DFT results

With DFT-r2SCAN, we obtain for Y$_2$MgAu$_3$Zn$_4$ (space group P-4m2, tetragonal) an E$_{form}$ of -0.5 eV per atom.
Calculations on CeRhAs (space group Pnma, orthorhombic) with rVV10 yield an E$_{form}$ of -1.1 eV per atom.
With DFT-r2SCAN, we obtain for Ca$_3$SF$_3$ (space group R-3, rhombohedral) an E$_{form}$ of -3.4 eV per atom.
Calculations on Ni$_2$Mo$_2$AgCu$_3$ (space group P4mm, tetragonal) with PET-OMat-S (machine-learned potential) yield an E$_{form}$ of 0.1 eV per atom.
Calculations on a random alloy of Ga0.244In0.756Sb (space group F-43m) with r²SCAN+rVV10 yield an E$_{form}$ of -0.2 eV per atom.
Calculations on C$_{10}$H$_{17}$Cl$_3$CuN$_4$O (space group P-1, triclinic) with r²SCAN+rVV10 yield an E$_{form}$ of -0.3 eV per atom.
With PET-MAD-S 1.6 (machine-learned potential), we obtain for Ge$_2$Sn$_4$SiC (space group Amm2, orthorhombic) an E$_{form}$ of 0.4 eV per atom.
Calculations on C$_{20}$H$_{20}$N$_4$O$_6$S$_2$ (space group P-1, triclinic) with r²SCAN+rVV10 yield an E$_{form}$ of -0.3 eV per atom.
Calculations on BiSeI (bismuth selenoiodide) (space group P6$_3$mc, hexagonal) with rev-vdW-DF2 yield an E$_{form}$ of -0.6 eV per atom. Measurements on BiSeI (Pnma) find a formation enthalpy of -103 kJ/mol (at 298 K, by electromotive force measurements).
With MACE-MPA-0 (machine-learned potential), we obtain for Ba$_2$LuPO$_6$ (space group Fm-3m, cubic) an E$_{form}$ of -2.9 eV per atom.
Calculations on CoRuSb$_6$ (space group C2/m, monoclinic) with DFT-r2SCAN yield an E$_{form}$ of -0.1 eV per atom.
With r²SCAN+rVV10, we obtain for C$_{13}$H$_{11}$Cl$_2$NO$_2$S (space group P-1, triclinic) an E$_{form}$ of -0.2 eV per atom.